Simulation summary

When Sn3Ca (Pm-3m, #221) is calculated with r2SCAN meta-GGA, the E_form is -0.36 eV/atom. Experiment gives it a formation enthalpy of -179.9 kJ/mol, or -0.4662 eV/atom (powder, 298 K, experimental value quoted from Kubaschewski and Villa).
We ran r2SCAN meta-GGA on Au4Mg6Sr (P-6m2, #187) and found that its volume-normalized absorption cross section of a small nanosphere in water (400–700 nm) is 22 μm²/μm³ and its volume-normalized absorption cross section of a small nanosphere in water (700–1350 nm) is 3.2 μm²/μm³.
When Be4Te3Se (P-4m2) is calculated with r2SCAN meta-GGA, the magnetic moment is 0.00 μB per atom.
When Y2Sb2O (C2/m, #12) is calculated with r2SCAN+rVV10 (remark: metallic, and in good metals electrons carry most of the heat), the ratio of bulk modulus to shear modulus is 1.85, the compressional wave velocity is 4.26 km s⁻¹, the v_t is 2.39 km s⁻¹, the Debye velocity is 2.66 km s⁻¹, the Debye temperature θ_D is 272 K and the glass limit of κ_lat is 0.60 W m⁻¹ K⁻¹.
We ran r2SCAN+rVV10 with HSE06 band edges on a film of trigonal platinum diselenide (0001) on hexagonal InGaO3 (0001) (remark: this method failed a lab check: a barrier's change between two metals on one substrate) and found that its n-type Schottky barrier height is 0.61 eV and its p-type Schottky barrier height is 2.69 eV.
When AgPd7 (Fm-3m, #225) is calculated with r2SCAN meta-GGA, the volume-normalized absorption cross section of a small nanosphere in water (400–700 nm) is 17 μm²/μm³ and the volume-normalized absorption cross section of a small nanosphere in water (700–1350 nm) is 3.3 μm²/μm³.
We ran r2SCAN+U+rVV10 on ZrMnI6 (P-31c, #163) and found that its size of the Zr NMR quadrupolar coupling C_Q is 1.51 MHz, its Zr NQR frequency ν_NQR (highest line) is 0.452 MHz, its electric field gradient (EFG) V_zz at iodine nuclei is -20.1 ×10²¹ V/m², its I-site field-gradient asymmetry parameter is 0.49, its size of the I NMR quadrupolar coupling C_Q is 334 MHz and its I NQR frequency ν_NQR (highest line) is 96.1 MHz.
We ran r2SCAN+U on PuRaCl6 (R-3, #148) and found that its magnetic moment is 0.50 μB per atom.